At the DFT (r2SCAN) level, BaLa$_{2}$F$_{8}$ [C2/m] shows an energy above hull (E$_{hull}$) of 24 meV/atom, a cohesive energy of the solid of 5.94 eV/atom and a mass density of 5.73 g cm⁻³.

According to vdW-DF2, MgRh$_{2}$S$_{4}$ [Fd-3m] has an elastic stiffness constant C$_{44}$ of 42.41 GPa, an isotropic Poisson ratio (VRH) of 0.319, a v$_{L}$ (polycrystal) of 5.535 km/s, a polycrystalline shear wave velocity of 2.854 km/s and a Debye temperature Θ$_{D}$ from the average sound velocity of 350.1 K.

At the DFT (PBEsol) level, BaAl [Pm-3m] shows a N(E) within ~0.2 eV of E$_{F}$ of 0.922 states/eV per atom and an average electron speed at the Fermi level of 4.316 10⁵ m/s.

According to DFT (r2SCAN), R-Nb$_{2}$O$_{5}$ ((010)-plane biaxial strain: +1%) has a volume of 14.2 A^3/atom. When unstrained Nb2O5 (C2/m) is measured, the volume is 14.64 Å³/atom (diffraction).

At the r2SCAN+rVV10 level, Ag2ZnI4 [I-42m] shows an energy above hull (E$_{hull}$) of 10 meV/atom, a cohesive energy of the solid of 2.41 eV/atom, a mass density of 5.31 g cm⁻³ and a DFT+SOC formation energy of -0.416 eV/atom.

At the DFT (r2SCAN) level, CuTcO$_{4}$ [Cmcm] shows a heat of formation of -1.29 eV/atom.

According to DFT (r2SCAN), Sc$_{4}$Mg$_{3}$Au [P4/mmm] has a magnetic moment of 0.00 μB/atom.

According to DFT (r2SCAN), Er$_{2}$Mo$_{2}$Si$_{2}$C [C2/m] has a plasma energy ħω_p (r2SCAN) of 2.43 eV, a r2SCAN resistivity of a square wire of width 8 nm at 300 K of 66.7 μΩ·cm, an electrical resistivity due to phonon scattering at 77 K, calculated with Ziman's formula and the r2SCAN functional of 4.91 μΩ·cm, an electron transport lifetime τ$_{tr}$ at 300 K (Drude model, r2SCAN) of 20.2 fs, a r2SCAN relative temperature coefficient of the electron-phonon resistivity, d(ln ρ)/dT, at 300 K of 0.395 % per K and a resistivity anisotropy ρ$_{max}$/ρ$_{min}$ of 1.58.

According to DFT (r2SCAN), BaIn$_{6}$Sn [P4/mmm] has an imaginary part of the interband dielectric function at 3 eV of 14 and an imaginary part of the interband dielectric function at 5 eV of 2.7.

According to r2SCAN+rVV10, the (331) surface of Gd2IrHg [Fm-3m] has a surface energy of 1.17 J/m².

According to r2SCAN+rVV10, RbNaY$_{2}$Cl$_{8}$ [P2/m] has an energy above hull (E$_{hull}$) of 80 meV/atom, a cohesive energy of the solid of 4.27 eV/atom and a mass density of 2.66 g cm⁻³.

According to r2SCAN+U, Mn$_{2}$Te$_{3}$O$_{8}$ [C2/c] has a specific heat at constant volume at 298 K of 0.413 kJ/(kg K).

At the DFT (r2SCAN) level, K$_{2}$ZnP$_{4}$O$_{12}$ [Cc] shows a spontaneous polarisation of 2.8 μC/cm², a switching energy barrier ΔE (upper limit) of 12.1 meV/atom, an upper bound on the polar well depth of 12.1 meV/atom, an upper limit on the intrinsic ferroelectric switching field E$_{sw}$ of 79.7 MV/cm and an E$_{nonpolar}$ − E$_{polar}$ of 12.1 meV/atom.

According to HISS, Pb$_{3}$BeSSe$_{3}$ [Cm] has a computed minimum vertical band gap of 2.282 eV and a hole effective mass (harmonic mean over directions) of 0.666 m_0.

At the r2SCAN+rVV10 level, Sr3CaS4 [P4/mmm] (at 600 K) shows a third-order anharmonic force in classically sampled thermal configurations as a percent of the harmonic force of 24, a four-phonon percentage of the total scattering rate of heat-carrying phonons of 13 and a percentage of lattice thermal conductivity from wave-like tunnelling of 4.

According to hybrid DFT (HSE06), Ca on Zr's site next to Nb on Zr's site in monoclinic ZrO2 [P21/c] has a pairing energy (isolated defects minus complex) for Ca$_\text{Zr}^{-2}$ + Nb$_\text{Zr}^{+1}$ -> (Ca$_\text{Zr}$-Nb$_\text{Zr}$)$^{-1}$ of 0.56 eV, a pairing energy (isolated defects minus complex) for Ca$_\text{Zr}^{-2}$ + Nb$_\text{Zr}^{0}$ -> (Ca$_\text{Zr}$-Nb$_\text{Zr}$)$^{-2}$ of 0.12 eV and a pairing energy (isolated defects minus complex) for Ca$_\text{Zr}^{-2}$ + Nb$_\text{Zr}^{-1}$ -> (Ca$_\text{Zr}$-Nb$_\text{Zr}$)$^{-3}$ of -0.29 eV.

At the DFT (r2SCAN) level, the (01-12) face of Mg$_{2}$Rh$_{3}$Sb$_{2}$ [R3m] (terminated by a half layer of Mg over Mg and 2 Rh) shows an electron work function of 3.53 eV.

According to r2SCAN+rVV10, amorphous Ge20Se42Te38 (remark: a learned potential made the glass) has a constant-volume specific heat (harmonic approximation, 100 K) of 0.192 kJ/(kg K), a constant-volume specific heat (harmonic approximation, 150 K) of 0.222 kJ/(kg K), a constant-volume specific heat (harmonic approximation, 200 K) of 0.236 kJ/(kg K), a constant-volume specific heat (harmonic approximation, 250 K) of 0.244 kJ/(kg K), a constant-volume specific heat (harmonic approximation, 300 K) of 0.248 kJ/(kg K) and a constant-volume specific heat (harmonic approximation, 400 K) of 0.253 kJ/(kg K).

At the r2SCAN+rVV10 level, TiP2S6 [R3] shows a second-order elastic constant C$_{15}$ of 2.4 GPa.

According to BLYP, MgSO$_{4}$ [I-4] has a min. optical phonon freq. at Γ (imag. as negative) of 88.72 cm⁻¹.

At the hybrid DFT (HSE06) level, the (110) surface of CsNaMgO2 [C2/c] (10.0 Å film) shows an average nearest-neighbor distance ⟨d$_{NN}$⟩ of 2.215 angstrom, a separation of the film's two opposite outermost atomic planes of 9.975 angstrom and a shortest interatomic contact of 1.986 angstrom.

According to r2SCAN+rVV10, Ni$_{2}$MnSe$_{6}$ [C2/m] has a heat of formation of -0.42 eV/atom.

At the r2SCAN + spin-orbit coupling level, Zr$_{4}$FeGa [P4/mcc] shows a magnetocrystalline anisotropy constant of -0.70 MJ/m³, a magnetocrystalline anisotropy (MCA) of -0.52 meV per magnetic atom and a spin magnetization μ₀M of 0.11 T.

At the r2SCAN+rVV10 level, BaZnO$_{2}$(10-10) grown on InGaSb$_{2}$(100) [zincblende (110)] shows a work of separation per unit area of 1.15 J/m², a shortest interatomic distance across the interface of 1.86 angstrom and an interface dipole Δ of -0.797 eV.

According to r2SCAN+rVV10, Pm-3m FeRh(100) on P3121 Te(10-10) has a shortest interatomic distance across the interface of 2.59 angstrom and an interface dipole Δ of -0.273 eV.

At the hybrid DFT (HSE06) level, NiAuBi$_{3}$ [P2$_{1}$/m] (shear strain of +2.25% between the [010] and [001] directions) shows a N(E) within ~0.2 eV of E$_{F}$ of 0.364 states/eV per atom, an elastic strain energy of 0.311 meV/atom and a τ$_{shear}$ of 0.212 GPa.

At the DFT (r2SCAN) level, La2AlSn [Amm2] shows a free-carrier plasma energy without interband screening of 2.47 eV, a lowest principal unscreened plasma frequency of 1.68 eV, a lowest plasmon frequency of 12.09 eV, a fraction of incident sunlight absorbed by an opaque specimen of 52 %, a luminous transmittance T$_{lum}$ for a 10 nm thin film of 25 % and a spectral width of the hyperbolic regime of 0.00 eV.

According to DFT (r2SCAN), Ba$_{2}$Ni$_{2}$Sb$_{2}$N [C2/m] has a modulus of rigidity (G) of 25.3 GPa, a tensile modulus of 65.3 GPa, a Poisson's ratio σ of 0.29, a mass density of 6.39 g cm⁻³, an inverse volume compressibility of 50.2 GPa and an elastic anisotropy index Aᵁ of 0.61.

According to r2SCAN+rVV10, Tl3AsS4 [Pnma] has an energy above hull (E$_{hull}$) of 0.0 meV/atom, a cohesive energy of the solid of 3.18 eV/atom, a mass density of 6.23 g cm⁻³ and a DFT+SOC formation energy of -0.318 eV/atom. When Tl3AsS4 (Pnma) is measured, the density is 6.2 g/cm³.

According to hybrid DFT (HSE06), Al$_{3}$PAs$_{2}$ [I-4m2] ((110)-plane biaxial strain: +0.8%) has a computed band gap of 2.04 eV.

At the r2SCAN+rVV10 level, LiC$_{12}$ [P6/mmm] shows a plasma frequency of 4.87 eV, an rms electron group velocity at E$_{F}$ of 7.74 ×10⁵ m/s, a ρλ of 16.8 ×10⁻¹⁶ Ω m², a lowest Drude plasma frequency of 2.32 eV, an ω$_{p}$,max of 5.74 eV and a ρλ product along the best axis of 12.5 ×10⁻¹⁶ Ω m².

At the r2SCAN+U level, CrNbO4 [I41md] shows a Pugh ratio (K/G) of 2.09, a longitudinal acoustic velocity of 8.31 km/s, a S-wave velocity V$_{S}$ of 4.49 km/s, a mean acoustic wave velocity of 5.01 km/s, a characteristic Debye temperature Θ of 673 K and a minimum phonon thermal conductivity of 2.0 W/(m·K).